Al$_x$Ga$_{1-x}$Sb (x = 0.4375)–In$_x$Ga$_{1-x}$As (x = 0.9375) heterointerface, pseudomorphic on GaSb(001) / HSE06 + spin-orbit coupling / E$_c$(second layer) - E$_c$(first layer): -1.260 eV / E$_v$(first layer) - E$_v$(second layer): 0.381 eV / theoretical band gap E$_g$ of the first layer: 1.120 eV / theoretical band gap E$_g$ of the second layer: 0.241 eV
LaTiN$_2$ (P4/mmm) / r2SCAN+SOC / theoretical band gap: 0.00 eV
Ti$_2$Al$_2$CN (Imm2) / r2SCAN / density: 3.999 g/cc / nearest-neighbor distance averaged over all atoms: 2.022 Å / cell parameter a: 3.978 Å / length of lattice vector b: 4.179 Å / unit-cell parameter c: 8.779 Å / average nearest-neighbor distance at the 3-coordinate Al site: 2.007 Å
CoPt (R-3m), under an applied pressure of 9 GPa / r2SCAN / DOS within ~0.2 eV of E$_F$: 0.860 states/eV per atom / average Fermi velocity: 4.505 10⁵ m/s / spin polarisation in the vicinity of the Fermi level: -62.45 % / highest spin moment of any atom: 2.009 μ_B [experimental value: CoPt (P4/mmm): ordered moment = 1.7 μB (for Co, on a powder)]
melt-quenched amorphous Zr$_{50}$N$_{35}$Ta$_{10}$B$_5$ / r2SCAN (remark: a learned potential made the glass; some cells are partly ordered; this method failed its lab check) / κ$_{tot}$ at 100 K: 1.23 W/(m K) / κ$_{tot}$ at 150 K: 1.75 W/(m K) / κ$_{tot}$ at 200 K: 2.23 W/(m K) / κ$_{tot}$ at 250 K: 2.71 W/(m K) / κ$_{tot}$ at 400 K: 4.14 W/(m K) / κ$_{tot}$ at 500 K: 5.10 W/(m K)
Ti$_2$V$_2$Ni (I4/mmm) / r2SCAN / reflectance at 450 nm: 50 % / reflectance at 550 nm: 54 % / reflectance at 633 nm: 60 % / reflectance at 650 nm: 61 %
gamma-Li$_3$PS$_4$, neutral Li vacancy (site 2 of 2), simulation box of 32 atoms / r2SCAN / net spin magnetisation per cell: 1 μ_B / highest spin moment of any atom: 0.147 μ_B
Ba2Sb (Fm-3m) / PET-OMat-S (machine-learned potential) (remark: without LO-TO splitting) / highest optical phonon frequency at Γ: 99 1/cm
LaCuAs (P63/mmc) / r2SCAN / real dielectric function ε$_1$(633 nm): 5.7 / imaginary dielectric function ε$_2$(633 nm): 18
GeTe (R-3m) / vdW-DF-cx / density: 6.07 g/cc / density of states at the Fermi energy: 0.061 per eV per atom [experimental value: GeTe (R3m): density = 6.2 g/cm³]
Cu(001) bonded to corundum-type Al$_2$O$_3$(0001) / r2SCAN+rVV10 with HSE06 band edges / n-SBH: 4.88 eV [experimental value: Cu on Al2O3 (amorphous): Schottky barrier for electrons = 3.6 eV (ALD film on (100) Si, not crystallized, internal photoemission)]
SrC$_2$-II / r2SCAN / DOS effective mass m$_d$* of the conduction band: 0.60 m0 / N$_C$ (300 K): 1.2e+19 per cm³ / ΔE to next CB: 3.03 eV / hole effective mass m$_h$*: 4.1 m0 / hole DOS effective mass: 7.8 m0 / effective density of states at the valence band edge at 300 K: 5.5e+20 per cm³
CrZrSbO$_6$ (P4$_2$nm), at T = 600 K / r2SCAN+U / lattice contribution to the thermal conductivity: 7.7 W/(m K) / lattice thermal conductivity κ$_{pure}$ of isotopically pure material: 7.8 W/(m K) / κ$_L$ at 100 nm grain size: 5.5 W/(m K) / phonon thermal diffusivity: 2.4 mm²/s / volumetric heat capacity at constant volume: 3.29 MJ/(m³ K) / heat-capacity-weighted phonon–phonon linewidth in per cent of frequency: 2.4
VRuB2 (Pmc21) / r2SCAN / G-modulus: 142 GPa / E-modulus: 364 GPa / negative ratio of transverse to axial strain: 0.28 / density: 7.72 g/cc / bulk modulus of elasticity: 279 GPa / universal anisotropy index A^U: 0.82
TlBiCuCl$_6$ (C2) / r2SCAN+rVV10 / total magnetic moment per atom: 0.00 Bohr magnetons per atom
La$_3$Mn$_2$Sb$_3$O$_{14}$ (R-3m) / r2SCAN+U / elastic tensor component C$_{11}$: 270 GPa / elastic tensor component C$_{12}$: 103 GPa / elastic tensor component C$_{13}$: 111 GPa / elastic tensor component C$_{33}$: 273 GPa / elastic tensor component C$_{44}$: 84.1 GPa / elastic tensor component C$_{14}$: 8.0 GPa